Calculations on SrNiZn2 [R-3m] with r2SCAN yield an atomic volume of 20.7 Å³ per atom.
With HSEsol, we obtain for NbCs₁₀AsS₈Cl₄ [Imm2] an atomic volume of 39.1 Å³ per atom.
With PBEsol, we obtain for Ga₂ZnO₄ spinel (at 6 GPa) an atomic volume of 10.1 Å³ per atom.
Calculations on ordered ThTe₀.₅S₀.₅ [P6₃/mmc] with r²SCAN+rVV10 yield an atomic volume of 27.3 Å³ per atom.
Calculations on In₈Cu [I4/mmm] (at 2 GPa) with PET-OMat-S (machine-learned potential) (remark: doubtful: it relaxed to a cell whose proportions differ from the given one's by over 8%) yield an atomic volume of 24.2 Å³ per atom.
With HSE06, we obtain for CrHfZr₄N₆ [C2/m] an atomic volume of 12.8 Å³ per atom.
Experimentally, Ca4Al6O16S (I23) has a volume of 14.37 Å³/atom (diffraction). With r2SCAN, we obtain for Ca₄Al₆O₁₆S [I4̄] an atomic volume of 14.7 Å³ per atom.
With HSE06, we obtain for TaP [I41md] (-2% uniaxial strain along [001]) an atomic volume of 15.4 Å³ per atom.
Calculations on RhRuMgGe [F4̄3m] with r2SCAN yield an atomic volume of 13.8 Å³ per atom.
With PET-OMat-S (machine-learned potential), we obtain for GaNi₂PtSc₄ [R3̄m] an atomic volume of 17.2 Å³ per atom.
With r2SCAN, we obtain for Mg₆Sr₄F₁₉ [I23] an atomic volume of 13.2 Å³ per atom.
Experiment gives CsI (Pm-3m) a volume of 47.62 Å³/atom (diffraction). Calculations on CsI [P6₃/mmc] with PBEsol yield an atomic volume of 69.7 Å³ per atom.
With r2SCAN, we obtain for Sn₂Cu₂Ca [I4/mmm] an atomic volume of 21.3 Å³ per atom.
Calculations on ordered In₀.₂₅Al₀.₁₂₅Ga₀.₆₂₅P₀.₇₅Sb₀.₂₅ [Pm] with r2SCAN yield an atomic volume of 23.7 Å³ per atom.
With r2SCAN, we obtain for GaSi2PO2N4 [I-42d] an atomic volume of 11.1 Å³ per atom.
Calculations on TiTaRe2Mo2 [Imm2] (at 10 GPa) with PBEsol yield an atomic volume of 15.7 Å³ per atom.